KBiO2 (I4/mcm); HSE; calculated minimum direct band gap: 2.44 eV
PbCl2 (Fm-3m); r²SCAN; hole self-trapping energy: 0.69 eV; self-trapped hole (STH) level above Ev: 2.51 eV
Mn2Fe8Co7B2 (Cmmm); GGA-PBE; magnetization M: 2.0 μ_B/atom
KVCl6 (C2/c, #15); r2SCAN+rVV10; ρ: 2.63 g/cm3; E_hull (compound itself excluded from the hull): 15 meV atom⁻¹; cohesive energy of the solid: 3.27 eV per atom
Li4Pd3Ag (P-6m2, #187); r²SCAN; E_f: -0.3 eV per atom
SeBr4 (I4/mmm, #139); r2SCAN+D4; magnetization M: 0.0 μ_B/atom
SrSc2ZrS6 (P-31m); r²SCAN; magnetization M: 0.0 μ_B/atom
Se–Ga pair in 2 µm thick Si doped to 1.2 × 10¹⁵ cm⁻³; VASP (PBE, one k-point); first trap level above Ev: 0.707 eV; energy of the last level below the conduction-band edge: 0.448 eV; log10(J_dark): -17.0 A/cm²
ScAlN2 (R3m, #160), -0.8% uniaxial strain along [1-100]; GGA-PBEsol; G_VRH: 55.32 GPa; Hill-averaged Young's modulus: 149.6 GPa; E_strain: 0.522 meV atom⁻¹; longitudinal stress in uniaxial tension (+) or compression (−): -1.612 GPa; ν (Hill average): 0.352
KNi2S3 (R-3m, #166), compare: mixture; PBEsol against the same mixture; energy above the competing phase assemblage at the GGA-PBEsol level: 5 meV atom⁻¹
MnCo5BeSi (P4/mmm, #123); r²SCAN; magnetization M: 1.2 μ_B/atom
ScCrN2 (R-3m, #166); GGA-PBE; E_f: -1.2 eV per atom
hexagonal-diamond Ge (P63/mmc), at 1.5 GPa; GGA-PBEsol; unit-cell parameter a: 3.969 Å; lattice parameter c: 6.534 Å; ρ: 5.410 g/cm3; average nearest-neighbour interatomic distance: 2.434 Å; shortest Ge nearest-neighbour distance: 2.434 Å; maximum first-shell bond length around germanium: 2.447 Å [experimental value: Ge (P63/mmc): a = 3.986, c = 6.577 Å (nanostructure, synchrotron X-ray diffraction); Ge (cubic, Fd-3m) at ambient pressure: density 5.323 g/cm³ (298 K)]
Nowotny–Juza LiZnP, -1% uniaxial strain along [001]; r2SCAN+D3(BJ); volume: 15 A^3/atom [experimental value: unstrained LiZnP (F-43m): volume 16.08 Å³/atom (diffraction)]
TaZrC2 (P-6m2, #187); r²SCAN; E_f: -0.3 eV per atom
KIr2P2 (I4/mmm, #139), wavelength: 633, thickness: 10; GGA-PBEsol; lowest principal plasma energy: 1.60 eV; energy width ΔE of the transparent range above the lowest plasmon resonance: 0.00 eV; 633 nm reflectivity: 36 %; plasmonic quality factor −ε1/ε2 at 633 nm: 0.00; CIELAB lightness: 67; a*: 1
Na3PSe4 (P-421c), (001) surface, 11.2 Å film; GGA-PBE; average nearest-neighbour interatomic distance: 2.520 Å; slab thickness between the outermost nuclei: 10.18 Å; minimum interatomic distance: 2.229 Å
tetragonal LiInO2; GGA-PBEsol; hole effective mass (harmonic mean over directions): 1.024 m_0
ZnPdPt2O6 (Cmmm); PET-OMAD, quasi-harmonic to first order (on a structure that the potential relaxed and DFT didn't); average linear thermal expansion coefficient at room temperature (machine-learning potential): 6.5 ppm/K; average linear CTE (300–1000 K, MLIP): 8.0 ppm/K; axial thermal expansivity along a at room temperature using a machine-learned force field: 4.7 ppm/K; linear thermal expansion coefficient along the b axis at room temperature from a machine-learned potential: 8.0 ppm/K; coefficient of linear thermal expansion parallel to c at room temperature (machine learning force field): 6.8 ppm/K
SrPtAs (P63/mmc, #194); r²SCAN; volume: 24 A^3/atom
gamma-TiAl (P4/mmm, #123), +3% biaxial strain in the (001) plane; MEAM (force field); lowest q = 0 optical phonon frequency ν_opt (minus sign if imaginary): 255.5 1/cm
ScTiN2 (P4/mmm, #123), 1 + 1 superlattice; GGA-PBE; density of states within about 0.4 eV of the Fermi energy: 0.296 states/eV per atom
TiNbGe2 (Cmmm, #65), (010) surface, 4.7 Å film; r²SCAN; density of states within about 0.2 eV of the Fermi energy: 0.602 states/eV per atom
Na2Mg7C18Cl16 (P-3m1, #164); r2SCAN+rVV10; magnetization M: 0.0 μ_B/atom
NaCl-type ThP; GGA-PBEsol; room-temperature resistivity: 12 micro-ohm cm [experimental value: resistivity 34 μΩ cm (rocksalt, 293 K, specimen not of high purity or density)]
InGaS2 (R3m, #160), ultrathin sheet, 2 layers; PBE+D3(BJ); cleaving energy: 0.3 J/m^2
CrBr2F2 (Cmmm, #65); r2SCAN+rVV10; calculated minimum direct band gap: 0.30 eV
face-centered cubic Au; GGA-PBE; volume: 18 A^3/atom [experimental value: volume 16.96 Å³/atom (diffraction)]
ScNiGe (Pnma, #62); GGA-PBE; E_f: -0.8 eV per atom
B2NP (P-4m2, #115), +1% uniaxial strain along [001], other dimensions held; r²SCAN; average nearest-neighbour interatomic distance: 1.743 Å; shortest N nearest-neighbour distance: 1.693 Å; maximum first-shell bond length around nitrogen: 1.693 Å
AlB2-type ZrB2; r²SCAN; ρab (phonon-limited, 300 K): 4.824 micro-ohm cm; c-axis ρe-ph at room temperature: 5.900 micro-ohm cm; total EPC strength λ: 0.126; electron MFP at room temperature: 47.42 nm [experimental value: resistivity 9.2 μΩ cm (hexagonal), resistivity 10 μΩ cm (AlB2-type hexagonal, ceramic, 300 K, four-probe ac resistivity)]
ScMg5Pt6Sn3 (P31m, #157); GGA-PBE; magnetization M: 0.0 μ_B/atom